DFT results

K$_{2}$SbBr$_{5}$ (C2, no. 5) / HSE06 / calculated E$_{g}$^dir: 2.36 eV / calculated band-gap energy (incl. SOC): 2.27 eV / calculated smallest same-k valence-to-conduction gap with SOC: 2.30 eV
TaThN$_{3}$ (Pm$\bar{3}$m, no. 221) / r²SCAN / calculated E$_{g}$^dir: 0.40 eV / calculated band-gap energy (incl. SOC): 0.13 eV
PuYBr$_{5}$ (P2$_{1}$/m, no. 11) / HSE06 / calculated E$_{g}$^dir: 0.60 eV
AlInSrF$_{6}$ (P312, no. 149) / HSE06 / calculated E$_{g}$^dir: 5.19 eV / calculated band-gap energy (incl. SOC): 5.04 eV
Zn$_{3}$AgO$_{4}$ (P4$_{2}$/mmc, no. 131) / r²SCAN / calculated E$_{g}$^dir: 0.48 eV
lithium nitrate (R-3c) / r²SCANh / calculated E$_{g}$^dir: 5.17 eV
BiK$_{4}$H (Cmcm, no. 63) / HSE06 / calculated E$_{g}$^dir: 1.45 eV / calculated band-gap energy (incl. SOC): 1.09 eV / calculated smallest same-k valence-to-conduction gap with SOC: 1.09 eV
CaTlSBr (R3m, no. 160) / r²SCAN+rVV10 / calculated E$_{g}$^dir: 3.27 eV / calculated band-gap energy (incl. SOC): 2.47 eV
wallisite TlPbCuAs2S5, non-spin-polarized / r²SCANh / calculated E$_{g}$^dir: 2.21 eV / density: 5.40 g/cm^3 [lab value: TlPbCuAs2S5 (wallisite, P-1): density = 5.71 g/cm³]
MgSiF$_{6}$ (R$\bar{3}$, no. 148) / HSE06 / calculated E$_{g}$^dir: 10.61 eV
V$_{3}$YO$_{6}$ (C2/m, no. 12) / HSE06 / calculated E$_{g}$^dir: 2.53 eV
CoLiCs$_{2}$O$_{4}$ (Fddd, no. 70) / HSE06 / calculated E$_{g}$^dir: 2.42 eV
CdGaON (Pca21) / HSE06 / calculated E$_{g}$^dir: 1.67 eV / calculated band-gap energy (incl. SOC): 1.66 eV / density: 6.56 g/cm^3 / formation energy with respect to competing phases: 114 meV/atom
TiSr$_{3}$O$_{5}$ (I4/mcm, no. 140) / GW (G₀W₀@r²SCAN) / calculated E$_{g}$^dir: 5.53 eV / VBM quasiparticle weight Z: 0.76 / quasi-particle pole strength at the conduction band bottom: 0.80 / calculated band-gap energy (incl. SOC): 5.49 eV / calculated smallest same-k valence-to-conduction gap with SOC: 5.53 eV
CuSbF6 (P-31c) / HSE06 / calculated E$_{g}$^dir: 0.86 eV / calculated band-gap energy (incl. SOC): 0.83 eV / calculated smallest same-k valence-to-conduction gap with SOC: 0.83 eV
AgSrTeF (P4/nmm, no. 129) / r²SCAN / calculated E$_{g}$^dir: 1.86 eV
CuY$_{3}$O$_{6}$ (P$\bar{1}$, no. 2) / r²SCAN+U / calculated E$_{g}$^dir: 1.27 eV
cubic Hf3N4 (I-43d) / HSE06, corrected for spin-orbit coupling / calculated E$_{g}$^dir: 1.83 eV [lab value: band gap = 1.8 eV (at an unstated temperature, by x-ray absorption and emission)]
Fe$_{2}$MgO$_{4}$ (P4$_{1}$22, no. 91) / HSE06 / calculated E$_{g}$^dir: 3.56 eV
Lu$_{8}$O$_{11}$ (Cc, no. 9) / HSE06 / calculated E$_{g}$^dir: 2.08 eV
V$_{2}$Si$_{2}$O$_{7}$ (P$\bar{1}$, no. 2) / r²SCAN+U / calculated E$_{g}$^dir: 1.68 eV
Zn2Ti2SnO7 (Cmcm) / HSE06 / calculated E$_{g}$^dir: 3.69 eV / calculated band-gap energy (incl. SOC): 3.51 eV / calculated smallest same-k valence-to-conduction gap with SOC: 3.68 eV
Cs$_{3}$RbTe$_{2}$O$_{6}$ (P$\bar{3}$m1, no. 164) / HSE06 / calculated E$_{g}$^dir: 4.81 eV / calculated band-gap energy (incl. SOC): 4.65 eV / calculated smallest same-k valence-to-conduction gap with SOC: 4.79 eV
Ga$_{3}$BN$_{4}$ (Cm, no. 8) / GW (G₀W₀@r²SCAN) / calculated E$_{g}$^dir: 3.95 eV / VBM quasiparticle weight Z: 0.80 / quasi-particle pole strength at the conduction band bottom: 0.82 / calculated band-gap energy (incl. SOC): 3.95 eV / calculated smallest same-k valence-to-conduction gap with SOC: 3.95 eV